Computed values

Calculations on the Ba-Pt-In compound BaPt₄In [F-43m] with DFT-r2SCAN yield a λ at the reflectance dip of 490 nm and a R_min at the reflectivity dip of 55 %.
With DFT-r2SCAN, we obtain for the Ca-Rh-Pd compound Ca₆Rh₂Pd [Immm] a mean Bader charge on calcium atoms of 1.16 e, a mean Bader charge on rhodium atoms of -2.39 e and a mean Bader charge on palladium atoms of -2.18 e.
Calculations on amorphous Al60Hf28Si12 oxynitride with 30% N with r2SCAN+rVV10 (remark: a learned potential made the glass) yield a harmonic lattice specific heat CV at 500 K of 0.565 J/g·K and a harmonic lattice specific heat CV at 600 K of 0.593 J/g·K.
Calculations on ZnGeP₂ [P-4m2] with DFT-r2SCAN yield a lowest ω_opt(Γ) (< 0 if imaginary) of 101.8 1/cm, a directionally averaged lattice thermal conductivity κL at room temperature of 51.88 W/m-K, a phonon thermal conductivity κph in the plane normal to c at room temperature of 54.35 W/m-K, a phonon thermal conductivity along the c-axis at room temperature of 46.94 W/m-K and a directionally averaged lattice thermal conductivity at room temperature without isotope scattering of 59.58 W/m-K. Experimentally, ZnGeP2 (I-42d) has a thermal conductivity of 35 W/(m K) (in the basal plane, 300 K) and a thermal conductivity of 36 W/(m K) (along c, 300 K). Experimentally, ZnGeP2 (chalcopyrite, I-42d) has a thermal conductivity of 36 W/(m K) (single crystal).